DFT results

Ti2RhPtAg2Al2 in P-4m2
functional: r²SCAN-L
density of states within about 0.4 eV of the Fermi level: 0.595 states/eV per atom

Sc6IrCu5 in Cmmm
functional: r²SCAN
elastic constant (C11): 168 GPa
elastic constant (C12): 69.9 GPa
elastic constant (C13): 80.2 GPa
elastic constant (C22): 170 GPa
elastic constant (C23): 80.5 GPa
elastic constant (C33): 152 GPa

VN2S6 in R3, +0.75% biaxial strain in the (0001) plane
functional: HSE06+D3(BJ)
density of states within about 0.2 eV of the Fermi level: 0.303 states/eV per atom
energy relative to the unstrained cell: 0.958 meV/atom
mean in-plane stress, positive in tension: 1.326 GPa

Gd2PoS2 in P-3m1
functional: r²SCAN+rVV10 shifted to the HSE06 gap
calculated onset above band gap: 0.44 eV
onset of direct absorption at 10 per μm: 2.83 eV
direct absorption at 589 nm: 0.00 per μm
efficiency of an ideal solar cell 0.5 μm thick by direct absorption: 8.7 %

Pt(111) on PbO(001) (litharge structure)
functional: r²SCAN+rVV10
remark: this method failed a lab check: a work of adhesion's change between two substrates
work of separation: 1.24 J/m²
work of adhesion (at most twice the metal's surface energy): 1.24 J/m²
contact angle: 114 degrees

Li3Ga in Fm-3m, no. 225, biaxially strained by -3.6% in the (110) plane
functional: HSEsol
density of states within about 0.2 eV of the Fermi level: 0.320 states/eV per atom
mean Fermi velocity: 9.745 10⁵ m/s
energy relative to the unstrained cell: 9.273 meV/atom
mean in-plane stress, positive in tension: -3.096 GPa

BaGe2F6 in Immm, no. 71
functional: GGA-PBEsol
calculated band gap: 3.55 eV

Ca2NpS4 in Pbam
functional: r²SCAN
volume: 24.4 Å³ per atom

FrGdS2 in R-3m
functional: r²SCAN+rVV10
mean Bader basin volume (Fr): 38.5 Å³
mean Bader basin volume (Gd): 17.0 Å³
mean Bader basin volume (S): 32.3 Å³

Sr2ZnTaO6 in C2/m, no. 12
functional: r²SCAN
resistivity times mean free path along worst axis: 34.9 ×10⁻¹⁶ Ω m²
spin polarisation of current: -99 %

K4Nb2Si8O23 in P-1, no. 2
functional: r²SCAN
electron density of states mass: 16 m_e
effective density of conduction states at 300 K: 1.7e+21 per cm³
distance to the next conduction band: 0.05 eV
hole mass: 17 m_e
hole density of states mass: 12 m_e
effective density of valence states at 300 K: 1e+21 per cm³

ordered GeSe0.75S0.25 in P-1, no. 2, vacant S site
functional: r²SCAN+rVV10 with HSE06 band edges
zero phonon line (hole capture at charge -1): 0.81 eV
relaxation energy (hole capture at charge -1): 0.38 eV
mean phonon energy (hole capture at charge -1): 12 meV
lower bound on the Huang Rhys factor (hole capture at charge -1): 31.5
classical barrier to nonradiative capture (hole capture at charge -1): 0.12 eV
emission peak if radiative (hole capture at charge -1): 0.43 eV

(001) TiV4WAg2 surface in P4/nmm, no. 129
functional: r²SCAN
surface energy: 1.04 J/m²

Nb2CuCS2 in P3m1, no. 156, biaxially strained by -1.5% in the (11-20) plane
functional: PET-OMat-S (machine-learned potential)
lowest optical phonon at the zone centre (negative if imaginary): 86.12 cm⁻¹

KCaRuCl6 in P-31c, no. 163
functional: HSE
calculated least direct gap: 2.20 eV

sulfur in Cmcm, no. 63
functional: optB88-vdW
volume: 24.3 Å³ per atom
expt.: S (Fddd): volume = 25.52 Å³/atom (diffraction)